At the hybrid DFT (HSE06) level, a neutral P-on-Ga antisite defect (P<sub>Ga</sub>) (site 3 of 4) in Ga<sub>4</sub>Al<sub>4</sub>N<sub>7</sub>P (No. 8) (32-atom host supercell) shows a theoretical largest E<sub>g</sub> near the Fermi energy of 0.759 eV and a theoretical highest occupied to lowest unoccupied eigenvalue gap of 0.759 eV.
According to DFT (r2SCAN), a substitutional Y impurity at the Bi site (Y<sub>Bi</sub>) in Bi<sub>2</sub>Si<sub>3</sub>O<sub>9</sub> (No. 176) (1/4 substitution) has a theoretical largest E<sub>g</sub> near the Fermi energy of 4.309 eV and a theoretical highest occupied to lowest unoccupied eigenvalue gap of 4.309 eV.
Experiment gives undoped CdSnO3 (ilmenite, R-3) a band gap of 3.07 eV. At the DFT (r2SCAN) level, Lu substituting for Cd in ilmenite CdSnO3 (R-3) (1 in 8) shows a theoretical largest E<sub>g</sub> near the Fermi energy of 1.837 eV and a theoretical highest occupied to lowest unoccupied eigenvalue gap of 0.000 eV.
According to hybrid DFT (HSE06), Au substituting for Cd (site 2 of 2) in Mg3Cd2HgS6 (Cm) (1 in 6) has a theoretical largest E<sub>g</sub> near the Fermi energy of 1.538 eV, a theoretical highest occupied to lowest unoccupied eigenvalue gap of 0.578 eV, a net spin magnetic moment per cell of 1 Bohr magnetons and a highest spin moment of any atom of 0.290 Bohr magnetons.
According to hybrid DFT (HSE06), Mg<sub>16</sub>O<sub>4</sub>AsS<sub>11</sub> (No. 8) has a theoretical largest E<sub>g</sub> near the Fermi energy of 1.527 eV, a theoretical highest occupied to lowest unoccupied eigenvalue gap of 1.527 eV and a highest spin moment of any atom of 0.475 Bohr magnetons.
At the PBE0 level, MgZn<sub>2</sub>SSe<sub>2</sub> (No. 119) shows a theoretical largest E<sub>g</sub> near the Fermi energy of 3.612 eV and a theoretical highest occupied to lowest unoccupied eigenvalue gap of 3.612 eV.
According to DD-r2SCANH, SrGa<sub>2</sub>B<sub>2</sub>O<sub>7</sub> (No. 155) has a theoretical largest E<sub>g</sub> near the Fermi energy of 8.088 eV and a theoretical highest occupied to lowest unoccupied eigenvalue gap of 8.088 eV.
At the DFT (r2SCAN) level, CsNiC3N3S3 (P21/c) shows a theoretical largest E<sub>g</sub> near the Fermi energy of 1.759 eV and a theoretical highest occupied to lowest unoccupied eigenvalue gap of 1.759 eV.
According to hybrid DFT (HSE06), CoPSe (cobalt phosphoselenide) (No. 198) has a theoretical largest E<sub>g</sub> near the Fermi energy of 1.701 eV and a theoretical highest occupied to lowest unoccupied eigenvalue gap of 1.701 eV.
According to r2SCAN+rVV10, a neutral Se-on-Pb antisite defect (Se<sub>Pb</sub>) (site 3 of 4) in Pb<sub>4</sub>S<sub>3</sub>Se (No. 65) (32-atom host supercell) has a theoretical largest E<sub>g</sub> near the Fermi energy of 0.573 eV and a theoretical highest occupied to lowest unoccupied eigenvalue gap of 0.573 eV.
In the lab, undoped CdZnSe2 (alloy, F-43m) shows a band gap of 2.1 eV (experimental value quoted from Adachi's 2009 compilation). According to DFT-PBEsol, a neutral Zn interstitial in CdZnSe2 (C2) (36-atom cell) has a theoretical largest E<sub>g</sub> near the Fermi energy of 0.213 eV and a theoretical highest occupied to lowest unoccupied eigenvalue gap of 0.000 eV.
According to hybrid DFT (HSE06), a neutral vacancy on the P sublattice (V<sub>P</sub>) (site 5 of 5) in In<sub>2</sub>Ga<sub>6</sub>P<sub>7</sub>As (No. 8) (32-atom host supercell) has a theoretical largest E<sub>g</sub> near the Fermi energy of 0.425 eV and a theoretical highest occupied to lowest unoccupied eigenvalue gap of 0.000 eV.
According to DD-PBE0, a substitutional S impurity at the O site (S<sub>O</sub>) in Cs<sub>2</sub>OsO<sub>2</sub>F<sub>4</sub> (No. 139) (1/8 substitution) has a theoretical largest E<sub>g</sub> near the Fermi energy of 4.939 eV and a theoretical highest occupied to lowest unoccupied eigenvalue gap of 4.939 eV.
At the DFT-PBEsol level, a substitutional In impurity at the Ca site (In<sub>Ca</sub>) in CaBiO<sub>2</sub>I (No. 107) (1/5 substitution) (remark: doubtful: the moment doesn't fit the electron count, so bands are partly filled on this k-mesh) shows a theoretical largest E<sub>g</sub> near the Fermi energy of 1.455 eV and a theoretical highest occupied to lowest unoccupied eigenvalue gap of 0.000 eV.
In experiments on Tl2Hg3Se4 (C2/c), the optical gap is 1.57 eV (at an unstated temperature). According to WC, Tl<sub>2</sub>Hg<sub>3</sub>Se<sub>4</sub> (No. 15) has a theoretical largest E<sub>g</sub> near the Fermi energy of 1.136 eV and a theoretical highest occupied to lowest unoccupied eigenvalue gap of 1.136 eV.
As measured, undoped HgSe (F-43m) has a band gap of 0.0 eV (zero-gap material). At the sX-LDA level, Mn substituting for Hg in cinnabar-type HgSe (P3221) (1 in 12) shows a theoretical largest E<sub>g</sub> near the Fermi energy of 1.025 eV, a theoretical highest occupied to lowest unoccupied eigenvalue gap of 1.025 eV, a net spin magnetic moment per cell of 5 Bohr magnetons and a highest spin moment of any atom of 4.694 Bohr magnetons.
In the lab, AgSbO3 (phase not stated) shows a band gap of 2.58 eV. According to MN12-SX, AgSbO<sub>3</sub> (silver metaantimonate) (No. 12) has a theoretical largest E<sub>g</sub> near the Fermi energy of 1.670 eV and a theoretical highest occupied to lowest unoccupied eigenvalue gap of 1.670 eV.
At the GW (G₀W₀@r2SCAN) level, a substitutional B impurity at the C site (B<sub>C</sub>) (site 2 of 4) in NaC<sub>4</sub>N<sub>3</sub> (NaTCM) (No. 2) (dopant: B, 6.25%) shows a theoretical largest E<sub>g</sub> near the Fermi energy of 4.018 eV and a theoretical highest occupied to lowest unoccupied eigenvalue gap of 2.468 eV.
According to HSEsol, a substitutional Au impurity at the Zn site (Au<sub>Zn</sub>) (site 2 of 2) in Mg<sub>4</sub>Zn<sub>3</sub>O<sub>7</sub> (No. 166) (dopant: Au, 11.1%) (remark: doubtful) has a theoretical largest E<sub>g</sub> near the Fermi energy of 1.776 eV.
At the GW (G₀W₀@r2SCAN) level, LiHfPtAl (No. 216) shows a theoretical largest E<sub>g</sub> near the Fermi energy of 1.858 eV and a theoretical highest occupied to lowest unoccupied eigenvalue gap of 1.858 eV.
According to r2SCAN+D4+SOC, a substitutional Al impurity at the Hg site (Al<sub>Hg</sub>) in Cd<sub>2</sub>Hg<sub>2</sub>SeTe<sub>3</sub> (No. 115) (dopant: Al, 25%) has a theoretical largest E<sub>g</sub> near the Fermi energy of 0.221 eV and a theoretical highest occupied to lowest unoccupied eigenvalue gap of 0.000 eV.
According to hybrid DFT (HSE06), MgTiIrGa (No. 216) has a theoretical largest E<sub>g</sub> near the Fermi energy of 1.646 eV and a theoretical highest occupied to lowest unoccupied eigenvalue gap of 1.646 eV.
According to RS-DDH, Ca<sub>2</sub>RuH<sub>6</sub> (No. 225) has a theoretical largest E<sub>g</sub> near the Fermi energy of 4.519 eV and a theoretical highest occupied to lowest unoccupied eigenvalue gap of 4.519 eV.
At the hybrid DFT (HSE06) level, a substitutional Te impurity at the I site (Te<sub>I</sub>) (site 2 of 2) in a sheet of Bi<sub>2</sub>SSeI<sub>2</sub> (1/12 substitution) shows a theoretical largest E<sub>g</sub> near the Fermi energy of 1.563 eV, a theoretical highest occupied to lowest unoccupied eigenvalue gap of 0.668 eV, a net spin magnetic moment per cell of 1 Bohr magnetons and a highest spin moment of any atom of 0.438 Bohr magnetons.